1. FeOCl2 (Immm): r2SCAN+U+rVV10 largest atomic moment 2.96 μB, magnetisation 0.00 T, size of the spin polarisation at Fermi level 0.00 %, lead of parallel spins over the best other order -31 meV per magnetic atom
2. Mn5Ge3B (P63/mcm): DFT (r2SCAN) largest atomic moment 2.81 μB, magnetisation 1.38 T, size of the spin polarisation at Fermi level 23 %, lead of parallel spins over the best other order 27 meV per magnetic atom
3. V₂NbSe₆ (No. 162): r2SCAN+rVV10 (remark: the magnetic order is undecided) largest atomic moment 1.49 μB, magnetisation 0.19 T, size of the spin polarisation at Fermi level 81 %
4. MnReB₄ (No. 187): DFT (r2SCAN) largest atomic moment 1.02 μB, magnetisation 0.00 T, size of the spin polarisation at Fermi level 0.00 %, lead of parallel spins over the best other order -31 meV per magnetic atom
5. FeNi₃Se₄ (No. 215): DFT (r2SCAN) largest atomic moment 2.70 μB, magnetisation 0.008 T, size of the spin polarisation at Fermi level 75 %, lead of parallel spins over the best other order 10 meV per magnetic atom
6. RhCoFe₂ (No. 225): DFT (r2SCAN) largest atomic moment 3.28 μB, magnetisation 2.15 T, size of the spin polarisation at Fermi level 58 %, lead of parallel spins over the best other order 252 meV per magnetic atom
7. AlMo₃Ti₂ (No. 164): DFT (r2SCAN) (remark: the magnetic order is undecided) largest atomic moment 0.17 μB, magnetisation 0.10 T, size of the spin polarisation at Fermi level 0.00 %, lead of parallel spins over the best other order 1 meV per magnetic atom
8. Sr2DyRuO6 (P21/c): DFT (r2SCAN) (remark: 4f moments left out) largest atomic moment 1.60 μB, magnetisation 0.00 T, lead of parallel spins over the best other order -37 meV per magnetic atom [measured: ordered moment 4.92 μB (monoclinic B-site ordered double perovskite, for Dy, 3.5 K, neutron powder diffraction)]
9. In2V2O7 (Fd-3m): hybrid DFT (HSE06) largest atomic moment 0.81 μB, magnetisation 0.20 T, lead of parallel spins over the best other order 2 meV per magnetic atom
10. Ir₂Ca₃ (No. 148): DFT (r2SCAN) (remark: the magnetic order is undecided) largest atomic moment 0.19 μB, magnetisation 0.05 T, size of the spin polarisation at Fermi level 31 %
11. Bi₃Gd (No. 194): r2SCAN+rVV10 largest atomic moment 7.14 μB, magnetisation 0.00 T, size of the spin polarisation at Fermi level 0.00 %, lead of parallel spins over the best other order -10 meV per magnetic atom
12. Fe₂Ni₃Y₃O₁₂ (No. 230): r2SCAN+U largest atomic moment 3.94 μB, magnetisation 0.05 T, lead of parallel spins over the best other order -183 meV per magnetic atom
13. cubic perovskite VSrO₃: r2SCAN+U largest atomic moment 0.87 μB, magnetisation 0.21 T, size of the spin polarisation at Fermi level 100 %, lead of parallel spins over the best other order 26 meV per magnetic atom
14. VTaS₆ (No. 2): DFT (r2SCAN) largest atomic moment 0.66 μB, magnetisation 0.00 T, lead of parallel spins over the best other order -14 meV per magnetic atom
15. CoHf₂SrP₄ (No. 10): DFT (r2SCAN) largest atomic moment 0.77 μB, magnetisation 0.00 T, size of the spin polarisation at Fermi level 0.00 %, lead of parallel spins over the best other order -23 meV per magnetic atom
16. TcTiO₄ (No. 113): DFT (r2SCAN) largest atomic moment 1.58 μB, magnetisation 0.00 T, lead of parallel spins over the best other order -106 meV per magnetic atom
17. L12 GaFe₃: DFT (r2SCAN) largest atomic moment 2.60 μB, magnetisation 1.75 T, size of the spin polarisation at Fermi level 48 %, lead of parallel spins over the best other order 155 meV per magnetic atom [measured: GaFe3 (Fm-3m): ordered moment 2.18 μB (for Fe, 298 K, site D)]
18. Nb₃CoBa₄O₁₂ (No. 166): DFT (r2SCAN) (remark: the magnetic order is undecided) largest atomic moment 2.47 μB, magnetisation 0.02 T, size of the spin polarisation at Fermi level 29 %, lead of parallel spins over the best other order 0.0 meV per magnetic atom
19. UCo₂N₂ (No. 141): DFT (r2SCAN) (remark: the magnetic order is undecided) largest atomic moment 1.68 μB, magnetisation 0.38 T, size of the spin polarisation at Fermi level 95 %, lead of parallel spins over the best other order -2 meV per magnetic atom
20. SnIn₇Ni₈O₂₄ (No. 146): DFT (r2SCAN) largest atomic moment 1.36 μB, magnetisation 0.25 T, size of the spin polarisation at Fermi level 100 %, lead of parallel spins over the best other order 12 meV per magnetic atom
21. ilmenite-type MnMgO₃: hybrid DFT (HSE06) largest atomic moment 2.60 μB, magnetisation 0.00 T, lead of parallel spins over the best other order -2 meV per magnetic atom [measured: ordered moment 2.527 μB (for Mn, 3 K, powder neutron diffraction)]
22. Zr₃La₂Ge₄ (No. 14): DFT (r2SCAN) largest atomic moment 0.23 μB, magnetisation 0.05 T, size of the spin polarisation at Fermi level 14 %
23. PaMoO5 (C2/c): DFT (r2SCAN) largest atomic moment 0.45 μB, magnetisation 0.00 T, lead of parallel spins over the best other order -10 meV per magnetic atom
24. Ga₇AgEu₂ (No. 115): DFT (r2SCAN) (remark: the magnetic order is undecided) largest atomic moment 6.83 μB, magnetisation 0.00 T, size of the spin polarisation at Fermi level 0.00 %, lead of parallel spins over the best other order -2 meV per magnetic atom
25. Fe2Ni (I4/mmm): DFT (r2SCAN) largest atomic moment 2.91 μB, magnetisation 2.13 T, size of the spin polarisation at Fermi level 60 %, lead of parallel spins over the best other order 76 meV per magnetic atom
26. TiNi₂O₄ (No. 227): hybrid DFT (HSE06) (remark: the magnetic order is undecided) largest atomic moment 1.71 μB, magnetisation 0.64 T, lead of parallel spins over the best other order 1 meV per magnetic atom
27. NdCu3Ni4O12 (Im-3): DFT (r2SCAN) (remark: 4f moments left out) largest atomic moment 0.92 μB, magnetisation 0.25 T, size of the spin polarisation at Fermi level 100 %, lead of parallel spins over the best other order 19 meV per magnetic atom
28. CuCo3O4 (C2/m): r2SCAN+U largest atomic moment 2.47 μB, magnetisation 0.00 T, lead of parallel spins over the best other order -56 meV per magnetic atom
29. SnCoLa (No. 194): DFT (r2SCAN) largest atomic moment 1.83 μB, magnetisation 0.00 T, size of the spin polarisation at Fermi level 0.00 %, lead of parallel spins over the best other order -5 meV per magnetic atom
30. MnLaF₆ (No. 84): r2SCAN+U largest atomic moment 3.29 μB, magnetisation 0.00 T, lead of parallel spins over the best other order -1 meV per magnetic atom
31. Al₈Fe₃Mn (No. 136): DFT (r2SCAN) largest atomic moment 2.40 μB, magnetisation 0.00 T, size of the spin polarisation at Fermi level 0.00 %, lead of parallel spins over the best other order -14 meV per magnetic atom
32. Re₂Fe₂CaSr₃O₁₁ (No. 123): r2SCAN+U largest atomic moment 3.66 μB, magnetisation 0.00 T, size of the spin polarisation at Fermi level 0.00 %, lead of parallel spins over the best other order -160 meV per magnetic atom